Computed values

formula; space group; system; functional; volume [Å³/atom]; measured
K2NaCoF6; Fm-3m; no spin; r2SCAN+U; 13.3; -
Cu11Cs14O13; P1; -; DFT (r2SCAN); 26.8; -
NbSe2I2; C2/m; -; r2SCAN+D4; 30.9; -
Sc4AsP3; Pm-3m; -; PET-OMAD-S (machine-learned potential); 18.5; -
Ge2Si; I41/amd; -; DFT (LDA); 21.4; -
antifluorite Li2Se; Fm-3m; at 2 GPa; vdW-DF-cx; 17.3; Li2Se (Fm-3m) at ambient pressure: volume 18.05 Å³/atom (diffraction)
Sm3Li4Ge4; Immm; -; DFT (PBE); 19.8; volume 19.51 Å³/atom (200 K, diffraction)
MnP-type PdSi; Pnma; -; PET-OMAD-S (machine-learned potential); 14.5; volume 14.51 Å³/atom (diffraction)